Simulation summary

r²SCAN gives monoclinic MoV2O8 [C2/m, No. 12] a distance to the next valence band of 0.08 eV.
HSE06+BSE predicts that CdSnSiO5 [C2/c] (at 16 GPa) has a refractive index at 589 nm with excitons of 1.876.
HSE gives PuNbO4 [C2/c] a theoretical least direct gap of 2.67 eV and a theoretical band gap with spin-orbit coupling of 2.50 eV.
r2SCAN+rVV10 predicts that orthorhombic C5H9N2O8Tb [C2221, No. 20] has an electron mass (along c) of 3.1 m_e and an electron mass (along a) of 7.3 m_e.
r2SCAN+rVV10 with HSE06 band edges gives a Pb dopant on a Tl site in rhombohedral DyTlSe2 [R-3m, No. 166] (in the growth that favours it most) (remark: further charges may be stable) a formation energy with Fermi level in mid gap of 0.73 eV.
r²SCAN gives the CdZnTe2(110)/nickel germanide interface an interface energy of 1.11 J/m².
r2SCAN+rVV10 with HSE06 band edges predicts that a K interstitial in molybdenite (molybdenum disulfide) [P63/mmc, No. 194] has a transition level above valence band (+1/0) of 1.38 eV and a transition level below conduction band (+1/0) of 0.09 eV.
r2SCAN with HSE06 band edges gives C on O's site in Ag2W2O7 [P-1] (site 2i at 0.3 0.9 0.8) a transition level above valence band (0/-2) of 1.91 eV and a transition level below conduction band (0/-2) of 0.95 eV.
As measured, BaClF (P4/nmm) has a bulk modulus of 45 GPa (powder, high-pressure X-ray diffraction). HSEsol gives matlockite-type BaClF [P4/nmm] a bulk modulus of 49 GPa.
r2SCAN with HSE06 band edges gives Mn on Cu's site in CuBSeS [Cc] (in the growth that favours it most) a formation energy with Fermi level at valence band top (charge 0) of 2.14 eV, a formation energy with Fermi level at valence band top (charge -1) of 4.71 eV, a formation energy with Fermi level at valence band top (charge -3) of 8.54 eV and a formation energy with Fermi level at valence band top (charge -4) of 11.68 eV.
LDA predicts that hexagonal AlNaAsH [P63mc, No. 186] (at 12 GPa) has a theoretical band gap of 1.55 eV.
r2SCAN-L predicts that monoclinic Hf3O5 [C2/c, No. 15] (on the lattice of Ti3O5) has a theoretical band gap of 0.00 eV.
HSE predicts that a F dopant on an O site in orthorhombic Li4CaB2O6 [Pnnm, No. 58] (site 4g at 0.25 0.86 0) has a transition level above valence band (+1/-1) of 4.90 eV and a transition level below conduction band (+1/-1) of 1.79 eV.
r²SCAN gives tetragonal Al5MoSc2 [I4mm, No. 107] a density of states within about 0.2 eV of the Fermi level of 0.432 states/eV per atom.
GGA-PBEsol gives rhombohedral NaCsS [R-3m, No. 166] an energy of formation of -1.01 eV/atom.
GFN1-xTB (tight binding) gives orthorhombic Sn3SiGe4 [Pmm2, No. 25] (at 1.5 GPa) a volume of 26.4 Å³/atom.